Experiment gives ScNiSb (F-43m) a = 6.07 Å (X-ray diffraction). According to PBEsol, half-Heusler ScNiSb in F-43m has a density ρ of 6.806 g/cm^3, an average nearest-neighbor distance of 2.614 Å, a unit-cell parameter a of 6.037 Å and a mean bond length between the Sc site and its 4 nearest neighbours of 2.614 Å.

In the lab, AlPO4 (hexagonal, P3121) shows a density of 2.59 g/cm³ (298 K). At the r2SCAN level, aluminium orthophosphate in P-3, trigonal shows a density ρ of 1.37 g/cm^3, a decomposition energy (negative if stable) of 39 meV/atom and a cohesive energy of 5.88 eV atom⁻¹.

According to r2SCAN, Li2AlF5 in Immm, orthorhombic has a density ρ of 2.58 g/cm^3 and a cohesive energy of 4.91 eV atom⁻¹.

At the PBEsol level, TiAl2B4 in Immm, orthorhombic shows a density ρ of 3.75 g/cm^3 and a DOS(E_F) of 0.26 per eV per atom.

According to PBE, Rb4Au3I7 in C2/m, monoclinic has a density ρ of 3.16 g/cm^3, a decomposition energy (negative if stable) of 37 meV/atom and a cohesive energy of 2.40 eV atom⁻¹.

At the PBEsol level, ZrHfC2 in P4/mmm, tetragonal shows a density ρ of 9.777 g/cm^3, an average nearest-neighbor distance of 2.319 Å, a unit-cell parameter a of 3.280 Å, a unit-cell parameter c of 4.639 Å and a mean bond length between the Hf site and its 6 nearest neighbours of 2.319 Å.

According to r2SCAN, LiMgAlAs2 in P-4m2, tetragonal has a density ρ of 3.33 g/cm^3, a decomposition energy (negative if stable) of 127 meV/atom and a cohesive energy of 3.18 eV atom⁻¹.

According to r2SCAN, NaCdSb in Pnma, orthorhombic has a density ρ of 5.29 g/cm^3, a decomposition energy (negative if stable) of 7 meV/atom and a cohesive energy of 2.01 eV atom⁻¹.

At the r2SCAN level, NaLaSiO4 in Pnma shows a density ρ of 4.14 g/cm^3, a decomposition energy (negative if stable) of 12 meV/atom and a cohesive energy of 6.16 eV atom⁻¹.

At the r²SCAN+U level, LiNi2O4 in Imma, orthorhombic shows a density ρ of 4.84 g/cm^3 and a decomposition energy (negative if stable) of -14 meV/atom.

At the PBEsol level, RePt6Cu2 in P-3m1 shows a density ρ of 19.22 g/cm^3 and a DOS(E_F) of 0.88 per eV per atom.

At the r2SCAN level, antiperovskite Mg3AsN shows a density ρ of 3.62 g/cm^3, a decomposition energy (negative if stable) of -35 meV/atom and a cohesive energy of 3.45 eV atom⁻¹.